First-principles data

| formula | symmetry | system | method | result | lab value |
|---|---|---|---|---|---|
| CsCl-type LuAu | - | -1.5% biaxial strain in the (001) plane | r2SCAN | electronic density of states near the Fermi level (within about 0.2 eV) 0.459 states/eV per atom; mean Fermi velocity ⟨v_F⟩ 7.746 10⁵ m/s; free-carrier plasma energy averaged over all directions 6.221 eV; basal-plane Drude plasma energy ħω_p 6.150 eV; Drude plasma energy ħω_p along the c axis 6.359 eV; ρ_0λ averaged over transport directions 11.03 10⁻¹⁶ Ω m² | - |
| 1T-LiTiS₂ | - | - | vdW-DF3-opt2 | D_calc 3.19 g/cm^3; E_hull (compound itself excluded from the hull) -36 meV/atom; electronic density of states at the Fermi level N(E_F) 0.53 per eV per atom | - |
| body-centered cubic Sr | - | - | PBEsol | cell volume per atom 51.0 Å³/atom | Sr (Fm-3m): volume 56.32 Å³/atom (diffraction) |
| orthorhombic K₂P₂S₆ | Immm | - | r2SCAN | D_calc 2.08 g/cm^3; E_hull (compound itself excluded from the hull) -41 meV/atom; cohesive energy (E_coh) 3.41 eV atom⁻¹ | - |
| BaAsH | Cmcm | - | anisotropic Eliashberg theory in PBEsol | critical temperature within the anisotropic Migdal–Eliashberg formalism 4.1 K | - |
| tetragonal Cr₄BeGaSi₂ | I4/mcm | - | r2SCAN | net spin moment 0.00 μ_B/atom | - |
| monoclinic RbNaPb₂S₃ | Cc | - | r²SCAN+rVV10 | D_calc 4.85 g/cm^3; cohesive energy (E_coh) 3.40 eV atom⁻¹ | - |
| trigonal SrGaSiH | P3m1 | +2.4% biaxial strain in the (0001) plane | PBEsol | calculated minimum direct band gap 0.643 eV | - |
| cubic Zr₃TiNi₄Sn₄ | P-43m | - | PET-OMAD-S (machine-learned potential) | bulk modulus B 127 GPa | - |
| hexagonal Au₂AgSn | P-6m2 | - | PBEsol | E_f 0.00 eV atom⁻¹ | - |
| orthorhombic CoBrCl | Pmm2 | - | PBE | net spin moment 0.00 μ_B/atom | - |
| rhombohedral CaHf(BO₃)₂ | R-3 | - | PBE | cell volume per atom 11.6 Å³/atom | - |
| LuS2 | P21/c | - | PBE | net spin moment 0.00 μ_B/atom | - |
| zincite (ZnO) | - | at 8 GPa | PBEsol on HSE06 bands + SOC | electron mobility averaged over all directions at 300 K 257.4 cm2/V·s; electron mobility perpendicular to the c axis at 300 K 280.4 cm2/V·s; μ_e along c at 300 K 211.3 cm2/V·s | ZnO (adamantine, P63mc) at ambient pressure: electron mobility 200 cm²/(V s) (300 K, Hall mobility); ZnO (hexagonal, P63mc): electron mobility 167 cm²/(V s) (single crystal, 9.3e+16 carriers per cm³, along c, Hall mobility, hydrothermal, n-type); ZnO (wurtzite, P63mc) at ambient pressure: electron mobility 150 cm²/(V s) (single crystal, in the basal plane, 300 K, Hall mobility) |
| cubic CsKMg₂F₆ | Fm-3m | - | r²SCAN+rVV10 | D_calc 4.11 g/cm^3; E_hull (compound itself excluded from the hull) 40 meV/atom; cohesive energy (E_coh) 4.61 eV atom⁻¹ | - |
| BiSb3Te6 | - | sheet, +2% biaxial strain in its plane | HSEsol | calculated minimum direct band gap 1.239 eV | - |
| cubic Ca₃NSb | Pm-3m | +2.4% uniaxial strain along [001] | PBEsol on HSE06 bands + SOC | electron mobility averaged over all directions at 300 K 187.7 cm2/V·s; electron mobility along the stress direction at 300 K 319.8 cm2/V·s; average electron mobility perpendicular to the stress at 300 K 121.7 cm2/V·s; Tr(μ_h)/3 at T = 300 K 258.6 cm2/V·s; hole mobility along the stress direction at 300 K 181.8 cm2/V·s; average μ_h normal to the stress axis at 300 K 297.0 cm2/V·s | - |
| tetragonal LuY₂H₆ | P4/nmm | - | r2SCAN | calculated energy gap 0.00 eV | - |
| trigonal KPaF₆ | P-31c | - | HSE06 | calculated energy gap 6.91 eV | - |
| orthorhombic CaPdAl₂ | Cmcm | - | r2SCAN | D_calc 4.16 g/cm^3; E_hull (compound itself excluded from the hull) -20 meV/atom; cohesive energy (E_coh) 4.05 eV atom⁻¹; electronic density of states at the Fermi level N(E_F) 0.39 per eV per atom | - |
| monoclinic Li₂NiMnO₄ | P2/c | - | r²SCAN+U | D_calc 4.73 g/cm^3 | - |
| PuNi2Ge2 | I4/mmm | - | r2SCAN | net spin moment 0.00 μ_B/atom | - |
| monoclinic Ba₂NiCoO₆ | C2/m | - | r²SCAN+U | maximum atomic magnetic moment μ_max 0.94 μ_B; magnetization 0.00 T; energy of the lowest non-ferromagnetic order relative to the ferromagnetic state -1 meV per magnetic atom | - |
| zinc blende InP | - | +1% uniaxial strain along [111] | LAK | elastic strain energy 0.848 meV/atom; uniaxial stress (tension positive) 1.129 GPa | - |